VAg$_3$KSe$_4$ (space group P$\bar{4}$3m)
functional: r²SCAN+rVV10
atomic volume: 28.2 Å³/atom

Cl$_3$AsF$_6$ (space group P2$_1$/c)
functional: r²SCAN+rVV10
atomic volume: 17.0 Å³/atom
observed: volume = 17.96 Å³/atom (130 K, diffraction)